Calculated properties

| Compound | Symmetry | System | observed | Method | Remark | Calculated VBM–CBM gap [eV] |
|---|---|---|---|---|---|---|
| CsPbCl3 | P-1 | - | - | an optimally tuned hybrid with spin-orbit coupling | - | 5.47 |
| IrTe6I3 | R-3c | - | - | r2SCAN+D4 | - | 1.03 |
| AlB2-type MgB$_{2}$ | - | +1.6% uniaxial strain along [0001], other dimensions held | unstrained MgB2 (P6/mmm): band gap 0 eV (a metal, no gap) | DFT (LDA) | - | 0.00 |
| AgI | P63/mmc | - | AgI (phase not stated): band gap 2.8 eV (298 K) | hybrid DFT (HSE06) | - | 2.12 |
| monoclinic Sc$_{4}$BCl$_{5}$ | C2/m | - | - | DFT (PBEsol) | - | 0.00 |
| trigonal strontium iridium phosphide (SrIr$_{2}$P$_{2}$) | P3$_{2}$21 | - | - | DFT (r2SCAN) | - | 0.38 |
| tetragonal barium lead magnesium fluoride (BaPb$_{2}$MgF$_{8}$) | P4mm | - | - | hybrid DFT (HSE06) | - | 5.48 |
| tetragonal Cr$_{2}$O$_{5}$P | I4$_{1}$/amd | - | - | DFT (PBE) | - | 0.00 |
| antifluorite Li2Te | Fm-3m | at 3 GPa | - | mBJ | - | 3.13 |
| SrAg₂SiTe₄ | I4̄2m, tetragonal | - | - | HSEsol | - | 0.38 |
| Mg2GeO4 | Fd-3m | +0.75% biaxial strain in the (001) plane | Mg2GeO4 (spinel, Fd-3m): optical gap 5.1 eV (film, spectroscopic ellipsometry) | DFT (r2SCAN) | - | 3.97 |
| KLi2BAs2 | I4/mmm | - | - | hybrid DFT (HSE06) | - | 1.88 |
| monoclinic K$_{2}$NbO$_{4}$H | Cm | - | - | DD-r2SCANH with spin-orbit coupling | - | 4.65 |
| cubic zirconium cadmium oxide (Zr$_{6}$Cd$_{2}$O) | Fm$\bar{3}$m | - | - | DFT (r2SCAN) | - | 0.00 |
| tetragonal lithium thallium magnesium telluride (LiTlMgTe$_{2}$) | P4$_{2}$/mmc | - | - | hybrid DFT (HSE06) | - | 1.97 |
| ZrCuHg2 | F-43m | +3% biaxial strain in the (001) plane, other dimensions held | - | DFT (r2SCAN) | - | 0.00 |
| CsNa2BP2 | I4/mmm | - | - | DD-RSH-CAM with spin-orbit coupling | - | 3.42 |
| cubic lithium fluoride (LiF) | Fm$\bar{3}$m | - | band gap 13.6 eV (direct, at zone centre) | DD-RSH-CAM | - | 16.28 |
| rhombohedral Sr$_{2}$NBr | R$\bar{3}$m | - | - | HSE06@PBE | - | 3.06 |
| rhombohedral silver indium sulfide (AgInS$_{2}$) | R$\bar{3}$m | - | AgInS2 (chalcopyrite, I-42d): band gap 1.9 eV | DFT (r2SCAN) | - | 0.38 |
| alpha-GeTe | - | -2% biaxial strain in the (0001) plane | unstrained GeTe (R3m): optical gap 0.5 eV | DFT (PBEsol) | doubtful: the gap is so narrow that the bands may be crossed or inverted | 0.06 |
| cubic lithium molybdenum oxide (Li$_{2}$MoO$_{4}$) | Fd$\bar{3}$m | - | - | HSE06@PBE | - | 5.80 |
| zinc blende AlP | F$\bar{4}$3m | - | band gap 2.45 eV (300 K, indirect) | DFT (PBE) | - | 1.66 |
| KCuS | P4/nmm | - | - | hybrid DFT (HSE06) | - | 1.71 |